First-principles data

* Sr2ZnZrSe5 [No. 36]: r2SCAN+rVV10 bulk modulus K 48 GPa
* Ti3Rh2Pd3 [P-62m]: r2SCAN formation energy -0.67 eV atom⁻¹
* LaPdGa2Al4 [No. 123]: r2SCAN stiffness coefficient c11 182 GPa, stiffness coefficient c12 37.2 GPa, stiffness coefficient c13 65.3 GPa, stiffness coefficient c33 162 GPa, stiffness coefficient c44 65.8 GPa, stiffness coefficient c66 49.7 GPa
* hexagonal La2O2S [No. 164], valence-band holes: HSE06 with spin–orbit coupling thermoelectric power (TEP) at 600 K with doping of 1e+18 per cubic centimetre 692 uV/K, thermoelectric power (TEP) at 600 K with doping of 1e+19 per cubic centimetre 494 uV/K, thermoelectric power (TEP) at 600 K with doping of 1e+20 per cubic centimetre 301 uV/K, thermoelectric power (TEP) at 600 K with doping of 1e+21 per cubic centimetre 132 uV/K
* Nb5VN3 [No. 8]: LDA (remark: doubtful: it includes the strain energy of another functional's geometry) formation energy -1.19 eV atom⁻¹
* NiZn2Si [No. 139]: HSE06 softest optical mode frequency at q = 0 (negative if unstable) 110.9 cm^-1
* ZrRhSi [No. 62]: r2SCAN average volume per atom 16.0 Å^3/atom
* Ge2STe3 [Cm], -0.8% biaxial strain in the (001) plane: r2SCAN+D3(BJ) E(ε) − E(0) 0.768 meV atom⁻¹, mean in-plane normal stress in the tension-positive convention -0.457 GPa
* Ta3P5 [No. 63], +3% (010) biaxial strain, out-of-plane dimension fixed: r2SCAN softest optical mode frequency at q = 0 (negative if unstable) -58.17 cm^-1
* KMgP [No. 129], absolute temperature 300 K: r2SCAN lattice thermal conductivity κ_L in the a direction 6.0 W/(m·K), phonon thermal conductivity along b 6.0 W/(m·K), κ_L,c 2.2 W/(m·K)
* Fr4OsO4 [No. 87]: r2SCAN+rVV10 average volume per atom 25.5 Å^3/atom
* BaGe(AsO4)2 [No. 12]: r2SCAN highest longitudinal-optic (LO) polar mode frequency 965 cm^-1
* RbOs2O6 [Fd-3m]: r2SCAN plasma frequency 0.75 eV, root-mean-square Fermi velocity 1.28 ×10⁵ m/s, electrical resistivity times electron MFP 122 ×10⁻¹⁶ Ω m²
* Mg2C [Fm-3m], -1.5% biaxial strain in the (001) plane: HSE06 effective mass of electrons 0.26 mₑ
* MnFeAl [P-3m1], no spin: r2SCAN formation energy 0.17 eV atom⁻¹
* Sr3Ca2ZnN3Cl3 [No. 8]: r2SCAN VRH shear modulus G 34.06 GPa, polycrystalline Young's modulus (Hill) 85.28 GPa, maximum phonon frequency at Γ (simulation cell) 444.8 cm^-1, Poisson's ratio from the Hill-averaged bulk and shear moduli 0.252, longitudinal acoustic velocity (polycrystalline average) 5.194 km/s, shear sound speed (polycrystalline) 2.990 km/s
* CaNi2Si [No. 59]: r2SCAN average volume per atom 16.8 Å^3/atom [experiment: CaNi2Si (P63/mmc): volume 17.16 Å³/atom (diffraction)]
* Ac2NTeF [No. 119]: r2SCAN+rVV10 EFG V_zz (Ac) -31.6 ×10²¹ V/m², Ac quadrupolar asymmetry parameter η_Q 0.06, EFG V_zz (N) 0.039 ×10²¹ V/m², N quadrupolar asymmetry parameter η_Q 0.00, N quadrupolar coupling magnitude 0.019 MHz, maximum nitrogen nuclear quadrupole resonance (NQR) frequency 0.014 MHz
* β-CsSnBr3: r2SCAN+rVV10 normalized first moment of the occupied Br 4p projected density of states about the VBM -3.75 eV
* BaBi3Fe3TiO12 [R3]: r2SCAN+U (remark: without LO-TO splitting) highest-frequency Γ mode without LO–TO splitting 757 cm^-1
* (010) LiLa2NbO6 surface [No. 14], 5.8 Å thin film: r2SCAN surface IP 5.40 eV
* 3C-SiC [F-43m], C on Si's site next to C on Si's site: HSE06 E_bind (isolated defects minus complex) for Fermi energy at the valence band edge 0.41 eV, E_bind (isolated defects minus complex) for Fermi energy at mid-gap -0.06 eV, E_bind (isolated defects minus complex) for Fermi energy at the conduction band edge -0.06 eV, E_bind (isolated defects minus complex) for neutral pair from neutral constituents -0.06 eV
* NbVCTe2 [No. 156]: r2SCAN+rVV10 real dielectric function ε_1(633 nm) 12, imaginary permittivity ε″ at 633 nm 16
* ScMoO4Br [No. 12]: r2SCAN energy spacing of the two uppermost valence bands 0.44 eV
* (101) Hg2Cd surface [No. 139], top layer Hg, then Cd: r2SCAN WF 4.18 eV
* Sc5Sn2Si2 [No. 64]: r2SCAN plasma frequency 2.34 eV, root-mean-square Fermi velocity 3.55 ×10⁵ m/s, electrical resistivity times electron MFP 33.2 ×10⁻¹⁶ Ω m², lowest plasma frequency ω_p 1.55 eV, largest principal plasma frequency 2.95 eV, resistivity × MFP along the best axis 22.2 ×10⁻¹⁶ Ω m²
* MgI2 (0001)/SrZn2As2 (0001) interface: r2SCAN+rVV10 work of separation W_sep 0.302 J m-2, minimum interfacial distance 3.17 Å, interface dipole Δ -0.996 eV
* NiRuSe4 [No. 14], absolute temperature 600 K: r2SCAN 50% quantile of the κ_L-weighted phonon frequency distribution 85 cm^-1, 90% quantile of the κ_L-weighted phonon frequency distribution 148 cm^-1
* Th7Ni3 [No. 186]: r2SCAN bare intraband plasma frequency ħω_p 2.20 eV, lowest plasmon frequency 13.10 eV, Q_LSP (−ε′/ε″) at 633 nm 0.67, solar-weighted absorptance of an optically thick sample 27 %, visible light transmittance of a 10 nm film 16 %, hyperbolic window width 0.00 eV
* Sr3Mo2N6 [No. 44], absolute temperature 300 K: r2SCAN lattice thermal conductivity along the a axis within a single 100 nm grain 6.6 W/(m·K), intragranular κ_lat along the b axis (grain size 100 nm) 2.7 W/(m·K), intragrain lattice thermal conductivity along c for a grain size of 100 nm 3.6 W/(m·K)
* Y4Co5Ru [No. 5]: r2SCAN theoretical band gap 0.00 eV
* Sr2Cu2CoO2Se2 [No. 139]: r2SCAN avg. on-site spring constant k of Sr 103 N/m, avg. on-site spring constant k of Cu 35 N/m, avg. on-site spring constant k of Co 147 N/m, avg. on-site spring constant k of O 128 N/m, avg. on-site spring constant k of Se 100 N/m